Computed values

1. half-Heusler ZrCoSb in F-43m: DFT-PBEsol elastic stiffness constant C44 72.37 GPa, Voigt-Reuss-Hill Poisson ratio ν_VRH 0.262, longitudinal wave velocity of the polycrystalline aggregate 5.641 km s⁻¹, transverse sound velocity vt of the polycrystalline aggregate 3.205 km s⁻¹, Debye temperature (elastic) 403.2 K [lab value: longitudinal speed of sound 5.545 km/s (polycrystal, 96% dense, ultrasonic pulse-echo), transverse speed of sound 3.123 km/s (polycrystal, 96% dense, ultrasonic pulse-echo), Debye temperature 392 K (polycrystal, from elastic constants, from speeds of sound)]
2. AlB2-type TiB2 in P6/mmm: PET-OMAD-S (machine-learned potential) volume per atom 8.4 Å³/atom [lab value: volume 8.59 Å³/atom (diffraction)]
3. cubic Sr2Si in Fm-3m: DFT-r2SCAN crystal density 3.04 g/cm^3, formation energy with respect to competing phases 6 meV/atom, cohesive energy (E_coh) 3.21 eV atom⁻¹
4. Lu1 Mn1 Rb1 Te3 in #63: r²SCAN+rVV10 crystal density 5.80 g/cm^3, formation energy with respect to competing phases -17 meV/atom, cohesive energy (E_coh) 3.98 eV atom⁻¹
5. O2 Sn1 in #136, on the lattice of TiO2: DFT-PBEsol static relative permittivity 12.6 [lab value: unstrained O2 Sn1 (cassiterite, P42/mnm): static permittivity 14 (natural mineral grains)]
6. O4 P1 Sc1 in #88: DFT-HSE06 calculated E_gap 6.14 eV [lab value: O4 P1 Sc1 (I41/amd): band gap 7.2 eV]
7. CsThBrCl3F in Pnma: r²SCAN+rVV10 ΔEf -2.74 eV atom⁻¹
8. zinc-blende ZnS, temperature: 300, bands: hse06, carriers: holes, doping: 19: AMSET (r²SCAN's bands fitted to HSE06's, with spin-orbit coupling) Fröhlich scattering fraction for holes in the impurity-free crystal at 300 K 82 %, intrinsic hole–polar-phonon scattering rate at 300 K 61.5 per ps, Seebeck coefficient calculated with AMSET at 300 K and a hole concentration of 10¹⁹ cm⁻³ 359 μV/K
9. Ba2 Cd1 O7 Si2 in #113: DFT-r2SCAN electron DOS mass 0.49 m_0, lightest principal electron mass 0.45 m_0, m*e along the heaviest axis 0.60 m_0, splitting between the lowest and next conduction bands at the conduction band minimum 1.74 eV, hole density-of-states effective mass 2.94 m_0, minimum eigenvalue of the hole effective-mass tensor 1.62 m_0
10. Fe1 W3 in #166: PET-OMat-S (machine-learned potential) softest optical mode frequency at q = 0 (negative if unstable) 86.96 cm⁻¹
11. Np1 Ru2 Si2 in #139: DFT-r2SCAN crystal density 9.81 g/cm^3, formation energy with respect to competing phases -156 meV/atom, cohesive energy (E_coh) 6.12 eV atom⁻¹, density of states at the Fermi level 0.51 per eV per atom
12. monoclinic BaBiO₃ in #12: DFT-r2SCAN ΔEf -2.00 eV atom⁻¹
13. NbWGe4 in P4/mmm, on the lattice of VWGe4: DFT-PBEsol product of resistivity and electron mean free path along the c direction 42.62 10⁻¹⁶ Ω m²
14. AgTaO3 in R-3c: DFT-r2SCAN ε_inf 5.92, lowest optical phonon frequency 50 cm⁻¹, max. Gamma-point phonon frequency (incl. LO/TO splitting) 927 cm⁻¹, vibrational frequency of silver moving in phase with its own copies 91 cm⁻¹
15. H1 O2 Rh1 in #12: DFT-r2SCAN calculated Eg (direct) 1.53 eV
16. Ca1 P2 Pt2 in #139: r²SCAN+rVV10 crystal density 9.76 g/cm^3, formation energy with respect to competing phases 215 meV/atom, cohesive energy (E_coh) 5.13 eV atom⁻¹, density of states at the Fermi level 0.34 per eV per atom